Simulation summary

1. C13H14ClN (P21): r²SCAN with spin–orbit coupling valence-band spin-splitting energy 0.00 meV, SOC-induced conduction-band spin splitting 0.00 meV
2. cesium thallium cobalt bromide (CsTlCoBr₄) (#11): HSE06 calculated Eg^dir 3.71 eV, calculated band gap including spin-orbit coupling 3.60 eV
3. strontium diazide (#70): r²SCAN+D3 ΔEf -0.27 eV atom⁻¹ [observed: formation enthalpy = 1.7 kcal/mol, or 0.0105 eV/atom]
4. BaSrRhO3 (C2/m): r2SCAN total magnetic moment per atom 0.17 μB per atom
5. Cd₂Na₃AsO₆ (#12), vacant As site: r²SCAN with HSE06 band edges (-2/-3) defect level above the top of the valence band 2.06 eV, (-2/-3) defect level below the bottom of the conduction band 0.90 eV
6. YPd₃/GaN(101̄0) Schottky junction: r2SCAN γ_int 1.03 J/m2
7. Sc6PdP2S3 (C2/m): r2SCAN number of electrons in occupied 3d states per Sc atom 1.9, mean energy of the filled scandium 3d states measured from the Fermi level -3.12 eV, number of electrons in occupied 4d states per Pd atom 9.3, mean energy of the filled palladium 4d states measured from the Fermi level -3.63 eV, number of electrons in occupied 3p states per P atom 4.1, mean energy of the filled phosphorus 3p states measured from the Fermi level -3.42 eV
8. sodium thallium molybdenum oxide (NaTl₃Mo₂O₈) (#164): r2SCAN Mo–O nearest-neighbor distance 1.77 Å, Na–O nearest-neighbor distance 2.45 Å, Tl–O nearest-neighbor distance 2.49 Å
9. alpha-SnSe (Pnma): vdW-DF2 V/N 33.2 Å³/atom [observed: SnSe (Fm-3m): volume = 27.27 Å³/atom (diffraction)]
10. Ni₃P₃O₁₁ (#14): r²SCAN+U theoretical density 3.78 g/cm^3, energy relative to competing phases 69 meV per atom
11. MoB-type tungsten monoboride: r2SCAN K0 362 GPa [observed: bulk modulus = 381 GPa (powder, radial X-ray diffraction in a diamond anvil cell to 36 GPa)]
12. CaSn₀.₅Rh₀.₅O₃ (#62), configurationally random alloy: r2SCAN mixing energy per atom (ΔE_mix) 25.7 meV per atom, regular-solution coefficient of the mixing energy 0.514 eV per shared site, net spin magnetic moment per atom 0.10 μB per atom, theoretical density 5.58 g/cm^3, excess volume relative to Vegard's law 0.3 %